DFT results

[r2SCAN] magnesium silicon arsenide (P41212, #92): net moment = 0.00 μB per atom
[r2SCAN+rVV10] IrNaSSe (P3m1, #156): net moment = 0.00 μB per atom
[r2SCAN+U] GaIn2MnO6 (P1, #1): net moment = 0.00 μB per atom
[r2SCAN+U+rVV10] Cl6CrCsMg (P312, #149): net moment = 0.33 μB per atom
[r2SCAN+rVV10] Bi2PtSr2 (C2/m, #12): net moment = 0.06 μB per atom
[r2SCAN] Rh3Sn2 (P-3m1, #164): net moment = 0.00 μB per atom
[r2SCAN+rVV10] BaPdS2 (Cmcm, #63): net moment = 0.00 μB per atom
[r2SCAN] GdLa3O (P4/mmm, #123): net moment = 0.00 μB per atom
[r2SCAN+U+rVV10] I4MnSn (C2/m, #12): net moment = 0.00 μB per atom
[r2SCAN+U] Mo2O23P4Si4 (P-1, #2): net moment = 0.00 μB per atom
[r2SCAN+rVV10] F2O2Yb (C2/m, #12): net moment = 0.00 μB per atom
[r2SCAN+rVV10] Ru2SnZn (Fm-3m, #225) (remark: the magnetic order is undecided): net moment = 0.11 μB per atom
[r2SCAN] Mn22SnB6 (Fm-3m): net moment = 0.13 μB per atom
[r2SCAN+rVV10] Pb2HfO6 (Pbcn): net moment = 0.00 μB per atom
[r2SCAN+U] copper oxysulfate (Pnnm, #58): net moment = 0.00 μB per atom [observed: CuS0.5O2.5 (alloy, C2/m): saturation moment per atom = 0.0575 μB (along b, 1.5 K, neutron diffraction)]
[WC] YCo2SiP (I4mm): net moment = 0.20 μB per atom